Simulation summary

Within PBEsol, HfO2 [Pmn21] (remark: without LO-TO splitting) is found to have a highest optical phonon frequency at Γ of 681 cm⁻¹. As measured, HfO2 (P21/c) has a highest zone-centre phonon of 773 cm⁻¹ (Raman scattering). Na5Co3F14 [P21/c] was studied in r2SCAN+U (remark: has imaginary modes; without LO-TO splitting), where its highest optical phonon frequency at Γ equals 614 cm⁻¹. Within PBEsol, orthorhombic AlMo5PtRu [Pmm2] (remark: without LO-TO splitting) is found to have a highest optical phonon frequency at Γ of 359 cm⁻¹. Within r2SCAN+rVV10, trigonal silver(I) dicyanamide (AgC2N3) [P3_121] (remark: without LO-TO splitting) is found to have a highest optical phonon frequency at Γ of 2387 cm⁻¹. orthorhombic Mg3SSe2 [Immm] (+1% equibiaxial strain in (001)) was studied in PBEsol (remark: without LO-TO splitting), where its highest optical phonon frequency at Γ equals 258 cm⁻¹. orthorhombic Ba6OS15Ti5 [C222_1] was studied in r2SCAN (remark: without LO-TO splitting), where its highest optical phonon frequency at Γ equals 674 cm⁻¹. Within r2SCAN, monoclinic CaLa2O6Pd [P2_1/c] (remark: without LO-TO splitting) is found to have a highest optical phonon frequency at Γ of 622 cm⁻¹. trigonal CsIrO2 [P-3m1] was studied in r2SCAN (remark: without LO-TO splitting), where its highest optical phonon frequency at Γ equals 486 cm⁻¹.